First-principles data

Rb2MgCdAs2 in P-4m2, tetragonal
functional: PBEsol+D3(BJ)
calculated direct band gap: 0.758 eV

Hf3SnO8 in P2, monoclinic
functional: evGW@r²SCAN
calculated direct band gap: 6.550 eV

germanane (germanium monohydride) in P-3m1, trigonal
functional: hybrid DFT (HSE06)
calculated direct band gap: 1.805 eV

InGa2AlAs4 in P-42m, tetragonal
functional: HSEsol
calculated direct band gap: 1.367 eV

2H-ScCuO2 in P63/mmc, hexagonal, shear strain of +3% between the [11-20] and [1-100] directions
functional: DFT (PBEsol)
calculated direct band gap: 2.293 eV
experiment: unstrained ScCuO2 (3-layer polytype, R-3m): optical gap = 3.88 eV (powder, UV-vis absorption spectra)

Zn2SnS4 in I-4, tetragonal
functional: N12
calculated direct band gap: 1.698 eV

ZnGaF5 in Immm, orthorhombic
functional: r²SCANh
calculated direct band gap: 6.255 eV

Sc6WO12 in R-3
functional: evGW0@PBEsol
calculated direct band gap: 5.233 eV

ordered W0.5Mo0.5O2 in R3m, rhombohedral
functional: evGW0@r²SCAN
calculated direct band gap: 2.228 eV

Zn3CdHgSeTe4 in Pm, monoclinic, +3% uniaxial strain parallel to [010]
functional: hybrid DFT (HSE06)
calculated direct band gap: 0.738 eV

Rb2Na2HfTe4 in C222, orthorhombic
functional: hybrid DFT (HSE06)
calculated direct band gap: 2.803 eV
directionally averaged hole effective mass (harmonic mean): 0.940 mₑ

zinc-blende ZnS, uniaxial [001] strain of +2%, laterally clamped
functional: PBEsol+U+D3(BJ)-ATM
calculated direct band gap: 2.256 eV
experiment: unstrained ZnS (sphalerite, F-43m): band gap = 3.67 eV

caesium azide in R-3m, rhombohedral
functional: HSEsol
calculated direct band gap: 5.418 eV

Pb4Sn3S6Se in Cm, -2% uniaxial strain along [010]
functional: hybrid DFT (HSE06)
calculated direct band gap: 0.437 eV
energy difference ΔE with respect to the unstrained lattice: 1.899 meV atom⁻¹
σ_uniaxial (tensile > 0): -1.163 GPa

potassium hexafluorostannate(IV) in P-31m, trigonal
functional: DFT (r2SCAN)
calculated direct band gap: 6.429 eV

BaGaBO4 in Pnma, orthorhombic
functional: B3LYP
calculated direct band gap: 5.820 eV

Pb2Sn6Se7S in Cm, monoclinic
functional: MS0
calculated direct band gap: 0.750 eV

MgInH5 in Immm, orthorhombic
functional: hybrid DFT (HSE06)
calculated direct band gap: 3.908 eV
median ħω of optical transitions: 6.837 eV

NaCa2BiO5 in Immm
functional: TASK
calculated direct band gap: 2.603 eV

MgHg2ZnTe4 in R3m, rhombohedral
functional: DFT (PBEsol)
remark: doubtful: the gap is so narrow that the bands may be crossed or inverted
calculated direct band gap: 0.112 eV

LuBr2I in Cmcm, orthorhombic
functional: PBE0-1/3
calculated direct band gap: 4.867 eV

InGaAlN3 in P3m1
functional: DFT (r2SCAN)
calculated direct band gap: 1.191 eV

Ba4PoTe3 in Pm-3m, cubic
functional: hybrid DFT (HSE06)
calculated direct band gap: 2.248 eV

Ge6SnSSe6 in R3m, rhombohedral
functional: HISS
calculated direct band gap: 0.900 eV

Fr2LuAgBr6 in Fm-3m, -1.5% uniaxial strain along [110]
functional: hybrid DFT (HSE06)
calculated direct band gap: 4.628 eV

AlBN2 in P-4m2, tetragonal, external pressure of 2.5 GPa
functional: mBJ
calculated direct band gap: 4.540 eV

Cu2SiS3 in Cmc21, orthorhombic, uniaxial [100] strain of +2%, laterally clamped
functional: r²SCAN+rVV10
calculated direct band gap: 1.773 eV
experiment: unstrained Cu2SiS3 (Cc): band gap = 2.56 eV (powder)

C5H5BO4 in P21/c, monoclinic, +2.4% isotropic strain within the (001) plane
functional: evGW0@r²SCAN
calculated direct band gap: 5.773 eV

Sr2AuP in R-3m, rhombohedral
functional: hybrid DFT (HSE06)
calculated direct band gap: 1.010 eV

ordered In0.75Al0.25P in R3m, rhombohedral
functional: GW (G0W0@r²SCAN)
calculated direct band gap: 1.837 eV
experiment: In0.75Al0.25P (alloy, P63mc): band gap = 2.05 eV (nanostructure, 300 K, cathodoluminescence)

SrLa2ZrO6 in R-3, rhombohedral
functional: HSE12
calculated direct band gap: 6.217 eV

WMo3S7Se in P3m1, trigonal
functional: r²SCAN+D3(BJ)
calculated direct band gap: 1.190 eV